MoSi₂(101) [I4/mmm] on top of Te(101̄0) [P3₁21]; r²SCAN+rVV10 (remark: this method failed a lab check: work of separation); interface separation energy: 1.73 J m⁻²
Cs2ReBr5Cl (I4mm); r²SCAN+rVV10; energy above the convex hull: 3 meV per atom; cohesive energy (E_coh): 3.38 eV per atom; mass density: 4.98 g cm⁻³; ΔEf with SOC: -1.338 eV per atom
Y₄IrGe₃ (Pmm2); r²SCAN; unscreened plasma energy of the conduction electrons: 2.72 eV; minimum unscreened ħω_p over polarizations: 1.51 eV; first (lowest) plasmon energy: 14.76 eV; Q_LSP (−ε′/ε″) at 633 nm: 0.03; solar-weighted absorptance of an optically thick sample: 48 %; luminous transmittance of a 10 nm thick film: 33 %
YRhSi₂ (Cmcm); r²SCAN (remark: metallic, and in good metals electrons carry most of the heat); ratio of bulk modulus to shear modulus: 3.15; P-wave velocity VP: 5.70 km s⁻¹; speed of sound (transverse waves): 2.69 km s⁻¹; vm: 3.03 km s⁻¹; Debye temp.: 346 K; minimum lattice thermal conductivity: 0.91 W/m·K
6H SiC(0001)B on a V₂O₅(001) [P2₁/m] substrate; r²SCAN+rVV10 with HSE06 band edges; VBO (SiC relative to V₂O₅): 1.71 eV; CBO (SiC relative to V₂O₅): 1.79 eV
BaAu2O4 (I41/a), C on O's site, in equilibrium with the phases into which the crystal would decompose; r²SCAN with HSE06 band edges (remark: further charges may be stable); defect formation energy with EF halfway between the VBM and CBM: 7.22 eV
LaScRh₂Ga₂ (P3̄m1); r²SCAN (remark: metallic, and in good metals electrons carry most of the heat); ratio of bulk modulus to shear modulus: 2.69; P-wave velocity VP: 4.48 km s⁻¹; speed of sound (transverse waves): 2.24 km s⁻¹; vm: 2.51 km s⁻¹; Debye temp.: 276 K; minimum lattice thermal conductivity: 0.68 W/m·K
pyrite-type PdN₂, conduction electrons; HSE06 + SOC; thermopower S with 1e+18 carriers/cm³ at 600 K: 3 μV/K; thermopower S with 1e+19 carriers/cm³ at 600 K: -22 μV/K; thermopower S with 1e+20 carriers/cm³ at 600 K: -152 μV/K; thermopower S with 1e+21 carriers/cm³ at 600 K: -80 μV/K
W(110) [Im3̄m] on top of SiGe(110) [F4̄3m]; r²SCAN+rVV10; smallest cross-interface atomic separation: 2.42 Å; dipole potential step across the interface: 0.23 eV
TlFeBr₃ (Pnma); r²SCAN+U+rVV10; energy above the convex hull: 0.0 meV per atom; mass density: 6.03 g cm⁻³; ΔEf with SOC: -0.869 eV per atom
SnSiGe2 (C2/m); GGA-PBEsol (remark: without LO-TO splitting); maximum zone-center phonon frequency (no LO-TO splitting): 377 cm⁻¹
CsAu₂PS₄ (I222); r²SCAN+rVV10; mean atomic volume: 26.8 A^3/atom
BaAg₆Sn₂ (P4/mmm); r²SCAN; shortest Ag–Sn bond length: 2.81 Å; dNN(Ag–Ag): 2.86 Å; shortest Ba–Sn bond length: 3.70 Å
Zr₄NbC₄ (I4/m); r²SCAN; DOS near EF (about ±0.2 eV): 0.466 states/eV per atom; GH: 126.5 GPa; E_VRH: 312.6 GPa; elastic stiffness constant C11: 385.4 GPa; elastic stiffness constant C12: 78.74 GPa; elastic stiffness constant C13: 121.4 GPa
La₃ScSe₄ (Cmmm); r²SCAN+rVV10; worst-axis ρ0λ: 15.6 ×10⁻¹⁶ Ω m²
HfCo₄Ru (F4̄3m); r²SCAN; reflectance trough wavelength: 530 nm; R at the reflectance dip: 53 %
L10 FePt (P4/mmm); r²SCAN-L; mean atomic volume: 14.0 A^3/atom; vs measured: volume 13.70 Å³/atom (diffraction)
AgZn₂GaS₄(101) surface (I4̄2m), top layer a half-occupied layer of Ag, then S, from the bulk band edges; HSE; CBM depth below vacuum: 3.76 eV
NbNi₃Al₂ (P4/mmm); r²SCAN; average net Bader charge per Nb atom: 0.86 e; average net Bader charge per Ni atom: -1.56 e; average net Bader charge per Al atom: 1.91 e
Ba₂TbInSe₅ (Cmc2₁); r²SCAN+rVV10; 44 component of the elastic stiffness tensor in Voigt notation: 20.2 GPa; 55 component of the elastic stiffness tensor in Voigt notation: 34.2 GPa; 66 component of the elastic stiffness tensor in Voigt notation: 25.8 GPa
TaTiVN₃ (P3); GGA-PBEsol (remark: without LO-TO splitting); maximum zone-center phonon frequency (no LO-TO splitting): 715 cm⁻¹
C₁₀H₁₀N₄S (P1̄); r²SCAN+rVV10; shortest H–N bond length: 1.03 Å; shortest C–H bond length: 1.08 Å; shortest C–N bond length: 1.28 Å; dNN(N–N): 1.36 Å; dNN(C–C): 1.38 Å; shortest C–S bond length: 1.68 Å
AgCd2InSe4 (Fmm2); HSEsol; calculated bandgap energy: 1.07 eV
Sc₅Al₃(100) surface (I4/mmm), 10.9-Å-thick slab; rMS-RPBEl; calculated bandgap energy: 0.00 eV
CdI2-type TiCl₂ (P3̄m1); r²SCAN+U+rVV10; average net Bader charge per Ti atom: 1.54 e; average net Bader charge per Cl atom: -0.77 e
NaZnMoF6 (P-31c); r²SCAN+U; energy above the convex hull: 15 meV per atom; mass density: 4.12 g cm⁻³
Mg₂Ir₃Sn (R3̄m); r²SCAN; reflectivity at 450 nm: 59 %; reflectivity at 550 nm: 61 %; reflectivity at 633 nm: 61 %; reflectivity at 650 nm: 61 %
Y2MoO6 (C2/c); HSE; electronic part of the relative permittivity (εel): 4.10; refractive index n: 2.02; refractive index anisotropy (Δn): 0.070; optical reflectivity at photon energies below Eg: 0.115; electronic polarizability: 13.9 Å³ per formula unit
Zn15RhO16 (Cm); r²SCANh; mass density: 5.83 g cm⁻³; E_compound − E_competing phases: 63 meV per atom
LaLuScCd3 (I4/mmm), on the lattice of LaLuScAg3; MACE-MPA-0 (machine-learned potential); lowest optical phonon frequency at Γ (imaginary shown as negative): 15.68 cm⁻¹
Fe₄CoIn₂ (R3̄m); PBEsol+SOC; DOS near EF (about ±0.2 eV): 0.669 states/eV per atom; largest on-site spin moment: 2.427 Bohr magnetons; maximum on-site orbital magnetic moment (absolute value): 0.060 Bohr magnetons
chalcopyrite MgSiN₂; r²SCAN (remark: signs depend on the cell's orientation); linear electrooptic coefficient r63 (electronic only): -0.13 pm/V; linear electrooptic coefficient r41 (electronic only): -0.12 pm/V